Calculated properties

- V$_3$Cr$_2$Rh (No. 123): r2SCAN meta-GGA crystallographic density D$_x$ 7.66 g/cm^3
- In$_2$BNP$_2$ (No. 8): DFT (PBEsol) crystallographic density D$_x$ 5.218 g/cm^3, mean nearest-neighbour distance 1.922 Å, unit cell dimension a 11.80 Å, lattice parameter b 3.560 Å, c 5.278 Å, β (conventional cell) 114.8 °
- Sr4Ga2O7 (P21/c): r2SCAN meta-GGA crystallographic density D$_x$ 4.99 g/cm^3, decomposition energy (negative if stable) 0 meV atom⁻¹, energy of cohesion 5.23 eV atom⁻¹
- InNb$_3$O$_9$ (No. 7): r2SCAN+rVV10 crystallographic density D$_x$ 5.35 g/cm^3, decomposition energy (negative if stable) 96 meV atom⁻¹, energy of cohesion 6.40 eV atom⁻¹
- amorphous As40Se60: r2SCAN+rVV10 (remark: a learned potential made the glass) dens. 4.395 g/cm^3, Young's modulus E 15.1 GPa, mean coordination 2.40, mean bond length ⟨d⟩ 2.427 Å, formation energy per atom (E$_{form}$) -0.0329 eV atom⁻¹
- Bi$_3$ScS$_6$ (No. 148): r2SCAN+rVV10 crystallographic density D$_x$ 5.51 g/cm^3, decomposition energy (negative if stable) 62 meV atom⁻¹, energy of cohesion 3.86 eV atom⁻¹
- amorphous Zr50Hf35Al15 oxynitride with 16% N: r2SCAN+rVV10 (remark: a learned potential made the glass) dens. 6.801 g/cm^3, Young's modulus E 157.288 GPa, mean cation coordination number 6.037, mean bond length ⟨d⟩ 2.102 Å, formation energy per atom (E$_{form}$) -3.270 eV atom⁻¹
- 2H-Au: r2SCAN meta-GGA crystallographic density D$_x$ 18.58 g/cm^3, mean nearest-neighbour distance 2.896 Å, unit cell dimension a 2.896 Å, c 4.846 Å, average bond length from Au to its 12 closest atoms 2.920 Å [measured: a = 2.9, c = 4.88 Å (diffraction); Au (Fm-3m): density = 19.3 g/cm³ (pure)]